Calculated properties

tetragonal Mg₂CuAlS₄ in I-42m by r2SCAN → electron effective mass 0.25 m_e
monoclinic C₆H₈ClNO₃ in P2₁/c by r²SCAN+rVV10 → average net Bader charge per C atom 0.47 e, average net Bader charge per H atom 0.37 e, average net Bader charge per O atom -1.24 e, average net Bader charge per N atom -1.35 e, average net Bader charge per Cl atom -0.76 e
rhombohedral Ga₇As₄Sb₃ in R3m by r2SCAN → ΔE_f -0.3 eV atom⁻¹
tetragonal Sr₂Ni₃PdAs₄ in P-4m2 by r2SCAN → 11 component of the elastic stiffness tensor in Voigt notation 150 GPa, 12 component of the elastic stiffness tensor in Voigt notation 66.0 GPa, 13 component of the elastic stiffness tensor in Voigt notation 76.4 GPa, 33 component of the elastic stiffness tensor in Voigt notation 161 GPa, 44 component of the elastic stiffness tensor in Voigt notation 52.8 GPa, 66 component of the elastic stiffness tensor in Voigt notation 34.3 GPa
tetragonal Hf₂PdAl₈ in P4/mmm by r2SCAN → spectral width of the hyperbolic regime 0.00 eV, mean imaginary dielectric constant ε₂ due to interband transitions at wavelengths of 800 to 2500 nm 42
tetragonal VMn₂CoIr₂Ga₂ in P-4m2 by r2SCAN → average net Bader charge per V atom 0.91 e, average net Bader charge per Mn atom 0.63 e, average net Bader charge per Co atom -0.01 e, average net Bader charge per Ir atom -1.47 e, average net Bader charge per Ga atom 0.39 e
Si, Ag(Si)–Hᵢ complex by r2SCAN → (1+/0) level relative to the valence band maximum 0.08 eV, (0/1−) level relative to the valence band maximum 0.53 eV
monoclinic Mg₅MnO₆ in C2/m by r²SCAN+U → electron DOS effective mass 0.36 m_e, electron effective density of states (Nc) at 300 K 5.5e+18 per cm³, separation between the lowest conduction band and the next one of the same spin 1.22 eV, effective mass (holes) 18 m_e, hole density-of-states effective mass 22 m_e, valence-band effective DOS at 300 K 2.5e+21 per cm³
triclinic C₁₅H₁₄N₂O₂ in P-1 by r²SCAN with spin–orbit coupling → spin-orbit-induced spin splitting in the valence band 0.00 meV, linear-in-k valence-band spin-splitting parameter 0.00 eV Å, spin splitting of the conduction band 0.00 meV, spin-splitting parameter α of the conduction band 0.00 eV Å
Ni3Pd2Pt6 in P-1 by r2SCAN → EFG V_zz (Pd) 1.50 ×10²¹ V/m², Pd quadrupolar coupling constant C_Q (absolute value) 23.9 MHz, Pd NQR frequency ν_NQR (highest line) 6.98 MHz
orthorhombic Ba₂SnGe in Amm2 by r2SCAN → maximum ρλ over the transport axes 241 ×10⁻¹⁶ Ω m²
triclinic C₁₆H₁₂BrNO₂ in P-1 by r²SCAN+rVV10 → E_above_hull 256 meV per atom, cohesive energy 5.20 eV atom⁻¹, density 1.73 g/cm^3
Ni7Pd in Fm-3m by HSE06 → calculated bandgap energy 0.0 eV
hexagonal WTiS₂Se₂ in P-6m2, ε_biax = -2.4% in the (0001) plane by r²SCAN+rVV10 (remark: doubtful: the average over energy may be far from the value at the Fermi level itself, and can even change the other way) → average DOS within approximately ±0.2 eV of the Fermi level 0.341 states/eV per atom
monoclinic Mn₂Sn₃O₈ in C2/m by r²SCAN+U → critical temperature for antiferromagnetic order 4.3 K, mean-field ordering temperature 13 K, Curie-Weiss temperature θ_CW 1.5 K
rhombohedral Sc₂Te₃ in R-3, evaluated at temperature T = 300 K by r²SCAN+rVV10 → κ_L along a 3.7 W m⁻¹ K⁻¹, κ_L along b 3.7 W m⁻¹ K⁻¹, phonon thermal conductivity parallel to c 3.0 W m⁻¹ K⁻¹
tetragonal Ti₃Co₂Pt in P4/mmm by r²SCAN with spin–orbit coupling → orbital moment μ_L of Co for spins parallel to the c axis 0.045 Bohr magnetons, orbital moment μ_L of Pt for spins parallel to the c axis 0.001 Bohr magnetons, orbital magnetic moment of cobalt with spins along [110] 0.044 Bohr magnetons
Cu3Sn in P63/mmc, dilute Sc solute by r2SCAN (remark: it replaces Sn; with a chemical potential of 0.0 eV for the replaced atom) → enthalpy of solution from the pure element -0.57 eV
monoclinic C₁₂H₁₄BrNO₂ in P2₁ by r²SCAN+rVV10 → number of electrons in occupied 2p states per N atom 3.2, VBM-referenced center of mass of the occupied N 2p partial DOS -5.37 eV, number of electrons in occupied 4p states per Br atom 5.0, VBM-referenced center of mass of the occupied Br 4p partial DOS -2.85 eV
Mg2NiIr in P4/mmm by r2SCAN → size of the spin moment per nickel atom with spin-orbit interaction included 0.30 Bohr magnetons
trigonal In₂AlAs₃ in P-3m1 by r2SCAN → lattice constant a 3.922 angstrom, unit-cell edge length c 9.618 angstrom, density 6.238 g/cm^3, mean nearest-neighbor separation 2.737 angstrom
monoclinic ZnSnSbAs in Cc, V(Sb) center by r²SCAN+rVV10 with HSE06 band edges → (0/1−) level relative to the valence band maximum 0.12 eV, (0/1−) level's depth below the conduction band minimum 0.39 eV
monoclinic NH₄Co(HCO₂)Cl₂ in C2/c by r²SCAN+U+rVV10 → EFG V_zz (N) -0.87 ×10²¹ V/m², η of the EFG at N 0.95, N quadrupolar coupling constant C_Q (absolute value) 0.430 MHz, N NQR frequency ν_NQR (highest line) 0.424 MHz, EFG V_zz (Co) 9.14 ×10²¹ V/m², η of the EFG at Co 0.43
monoclinic Tl₃BS₃ in P2₁/m by r²SCAN+rVV10 → cell volume per atom 25 Å^3/atom; vs experimental value: volume = 24.98 Å³/atom (diffraction)